In the gas phase, sodium has an electron affinity of 0.55 eV as a free atom. Beryllium has no positive electron affinity: its atomic anion is unbound.